DFT results

In experiments on SmScO3 (Pnma), the optical gap is 5.55 eV (from extrapolating the direct absorption edge, at an unstated temperature, by spectroscopic ellipsometry, on a film). We ran r²SCAN0 on SmScO3 [Pnma, No. 62] (using the r²SCAN-relaxed structure) (remark: 4f levels left out) and found that its calculated band gap is 7.4 eV.
We ran HSE06 on AgZnAsO4 [I-4] and found that its calculated band gap is 2.8 eV.
When IO2F [Cc, No. 9] (biaxial ε_∥ = +2%, (010) plane) is calculated with TASK, the calculated band gap is 3.2 eV.
We ran GW (G0W0@r²SCAN) on Rb2RuO2Cl4 [I4/mmm] and found that its calculated band gap is 4.3 eV.
We ran GW (G0W0@PBE) on RbScGeCl6 [P312] (-1.5% biaxial strain in the (10-10) plane) and found that its calculated band gap is 5.8 eV.
When MgZr2ScRu2 [I4mm, No. 107] is calculated with TPSS, the calculated band gap is 0.0 eV.
When In8PAs4Sb3 [R3m] is calculated with HSE06, the calculated band gap is 0.0 eV.
In the lab, K3NaSn3Se8 (tetragonal) shows a band gap of 2.2 eV. We ran r2SCAN on K3NaSn3Se8 [P4/nbm, No. 125] and found that its calculated band gap is 1.9 eV.
When ScO2 [C2/m, No. 12] is calculated with evGW0, the calculated band gap is 6.4 eV.
When Pb3Sn3S2Se4 [P-3m1] (+1.5% uniaxial strain along [1-100]) is calculated with SG4, the calculated band gap is 0.0 eV.
When CsCr5Se8 [C2/m] (at 0.5 GPa) is calculated with PBEsol (remark: doubtful: the gap is so narrow that the bands may be crossed or inverted), the calculated band gap is 0.0 eV.
We ran HSE06 on ZnCrRhO4 [Imma, No. 74] and found that its calculated band gap is 3.0 eV.
We ran r2SCAN on BaSr3IrS6 [R-3c] and found that its calculated band gap is 0.0 eV.
When CaNiO(AsO4) [P212121, No. 19] is calculated with HSE06, the calculated band gap is 1.9 eV.
When Lu2Cu2SrPbS6 [Amm2, No. 38] ([100] axis strained uniaxially by +1.5%) is calculated with HSE06, the calculated band gap is 2.6 eV.
We ran HSE06 on Ni2AgSn [P63/mmc] and found that its calculated band gap is 0.0 eV.
When a random substitutional alloy of Ag2.25Cu0.75PS4 [Pmn21, No. 31] is calculated with HSE06, the calculated band gap is 2.3 eV.
When K4ZnCdPbSn [Cm, No. 8] is calculated with r2SCAN, the calculated band gap is 0.3 eV.
In experiments on BaZnOS (Cmcm), the band gap is 3.9 eV (powder, diffuse reflectance). When BaZnOS [Cmcm] (on the r2SCAN structure) is calculated with G0W0@PBE, the calculated band gap is 3.8 eV.
When Au2Cu8Si [C2/m, No. 12] is calculated with HSE06, the calculated band gap is 0.0 eV.
We ran r2SCAN on FeIn2 [Fddd, No. 70] (remark: not the ground state) and found that its calculated band gap is 0.0 eV.
We ran PBEsol on SrCu2Te2 [P-3m1, No. 164] and found that its calculated band gap is 0.8 eV.
When UVSe3 [Pnma, No. 62] is calculated with HSE06, the calculated band gap is 1.2 eV.
We ran HSEsol on Ta2V2GeSi [P4mm, No. 99] and found that its calculated band gap is 0.0 eV.
When double perovskite Sr2GdRuO6 is calculated with HSE06, the calculated band gap is 2.4 eV.
We ran r2SCAN on Sr2IrNbO6 [C2/m] and found that its calculated band gap is 1.6 eV.
We ran HSE06 on HfZr2Ni4Bi4 [I-42m, No. 121] and found that its calculated band gap is 0.5 eV.
We ran r2SCAN on Na3Mg2NpO6 [C2/m, No. 12] and found that its calculated band gap is 1.1 eV.
When MnGeBr4 [C2/m, No. 12] (at the lattice parameters of MnGeCl4) is calculated with rVV10, the calculated band gap is 1.1 eV.
When Hf4Ga3 [P6/mmm, No. 191] is calculated with r2SCAN, the calculated band gap is 0.0 eV.
When thiourea phase I (CH4N2S) is calculated with B3PW91, the calculated band gap is 5.0 eV.
We ran HSE06 on ZnGaAsS [R3m, No. 160] (biaxial ε_∥ = +2.25%, (0001) plane) and found that its calculated band gap is 1.8 eV.